Simulation summary

r2SCANh predicts that La$_{7}$Cu$_{8}$RhO$_{16}$ (C2/m) has a ρ of 5.59 g/cm3 and an energy relative to the most stable decomposition products of 60 meV/atom.
r²SCAN gives Tl$_{3}$Ga$_{5}$C$_{6}$ (Pm) a ρ of 7.843 g/cm3, a mean NN distance of 2.062 Å, a unit-cell edge length a of 6.431 Å, a unit-cell parameter b of 3.449 Å, a c lattice constant of 10.21 Å and a ∠(a, c) of the conventional cell of 104.8 °.
HSE06 gives Ca2ScFe3O8 (Cm) a ρ of 4.540 g/cm3, a mean NN distance of 2.049 Å, a unit-cell edge length a of 9.978 Å, a unit-cell parameter b of 3.051 Å, a c lattice constant of 10.11 Å and a ∠(a, c) of the conventional cell of 90.73 °.
r2SCAN+rVV10 predicts that KAl$_{2}$GeAs (P6$_{3}$mc) has a ρ of 3.32 g/cm3, an energy relative to the most stable decomposition products of -16 meV/atom and an E$_{coh}$ per atom of 3.53 eV/atom.
r²SCAN predicts that RuPdNi$_{2}$ (P4/mmm) (remark: doubtful: a missing or small moment may come from starting with too little spin, or none) has a ρ of 10.90 g/cm3, a mean NN distance of 2.567 Å, a unit-cell edge length a of 3.765 Å, a c lattice constant of 3.490 Å and an average of the 12 shortest interatomic distances from the Ru site of 2.599 Å.
r2SCAN+rVV10 gives Li$_{2}$Sn$_{2}$S$_{3}$ (R$\bar{3}$m) a ρ of 3.96 g/cm3, an energy relative to the most stable decomposition products of 93 meV/atom and an E$_{coh}$ per atom of 3.62 eV/atom.
PBEsol gives Li$_{3}$TaO$_{4}$ (C2/m) a ρ of 5.93 g/cm3 and an energy relative to the most stable decomposition products of 7 meV/atom.
r²SCAN gives CaMg$_{2}$In$_{2}$ (I4/mmm) (remark: elastically unstable) a ρ of 3.98 g/cm3.
r²SCAN gives amorphous W–Ta–Si (68 at.% W, 21 at.% Ta and 11 at.% Si) (remark: a learned potential made the glass) a mass density of 16.8 g/cm3.
r2SCAN+rVV10 predicts that TiTe$_{3}$ (P2$_{1}$/m) has a ρ of 6.53 g/cm3, an energy relative to the most stable decomposition products of 42 meV/atom, an E$_{coh}$ per atom of 3.66 eV/atom and a DOS at E$_{F}$ of 0.34 per eV per atom.
r²SCAN gives Os$_{2}$FeGe (Fm$\bar{3}$m) a ρ of 15.65 g/cm3, an E$_{coh}$ per atom of 6.06 eV/atom and a DOS at E$_{F}$ of 0.569 per eV per atom.
r²SCAN predicts that Ag$_{2}$CdSiTeS$_{3}$ (Cm) has a ρ of 4.98 g/cm3, an energy relative to the most stable decomposition products of 72 meV/atom and an E$_{coh}$ per atom of 3.28 eV/atom.
r2SCAN+rVV10 predicts that amorphous As23Se41Te36 (remark: a learned potential made the glass) has a mass density of 4.983 g/cm3, a Young modulus of 16.952 GPa, an average coordination number of 2.307, an average distance between bonded atoms of 2.559 Å and a ΔE$_{form}$ of 0.046 eV/atom.
r2SCAN+U predicts that NiCoScF7 (C2/m) has a ρ of 3.71 g/cm3 and an energy relative to the most stable decomposition products of 104 meV/atom.
rVV10 gives V$_{2}$PtS$_{2}$Se$_{4}$ (P3m1) a ρ of 6.053 g/cm3, a mean NN distance of 2.488 Å, a unit-cell edge length a of 3.547 Å, a c lattice constant of 17.05 Å and an average of the 6 shortest interatomic distances from the V site of 2.519 Å.
r²SCAN predicts that V$_{2}$Fe$_{3}$Zn$_{2}$ (Cmmm) has a ρ of 7.18 g/cm3.
r²SCAN gives amorphous Zr–W–Al (54 at.% Zr, 28 at.% W and 18 at.% Al) (remark: a learned potential made the glass) a mass density of 8.83 g/cm3.
r2SCAN+rVV10 predicts that amorphous As45Ge25Se30 (remark: a learned potential made the glass) has a mass density of 4.70 g/cm3.
r²SCAN predicts that La2Pd4AuGa3 (P-4m2) has a ρ of 9.26 g/cm3.
r²SCAN gives amorphous Fe73P19B8 (remark: a learned potential made the glass) a mass density of 6.983 g/cm3, an average coordination number of 11.899, an average distance between bonded atoms of 2.517 Å and a ΔE$_{form}$ of -0.104 eV/atom.
r²SCAN predicts that Pa3Al (Pm-3m) has a ρ of 12.97 g/cm3, an energy relative to the most stable decomposition products of 46 meV/atom, an E$_{coh}$ per atom of 5.80 eV/atom and a DOS at E$_{F}$ of 2.12 per eV per atom.
r²SCAN gives orthorhombic SrCuO$_{2}$ a ρ of 5.640 g/cm3, a mean NN distance of 2.102 Å, a unit-cell edge length a of 3.392 Å, a unit-cell parameter b of 11.30 Å, a c lattice constant of 5.629 Å and an average of the 4 shortest interatomic distances from the Cu site of 1.945 Å. Experiment gives it a density of 5.32 g/cm³ (single crystal, X-ray density) and a = 3.58, b = 16.33, c = 3.92 Å (on the paper's own axes).
r²SCAN predicts that HfTiW$_{4}$ (F$\bar{4}$3m) has a ρ of 15.05 g/cm3, a mean NN distance of 2.809 Å, a unit-cell edge length a of 7.515 Å and a mean bond length at the W site for 6-fold coordination of 2.657 Å.
HSE06 gives NaAgO$_{2}$ (C2/c) a ρ of 4.411 g/cm3, a mean NN distance of 2.084 Å, a unit-cell edge length a of 6.284 Å, a unit-cell parameter b of 7.284 Å, a c lattice constant of 5.733 Å and a ∠(a, c) of the conventional cell of 110.8 °.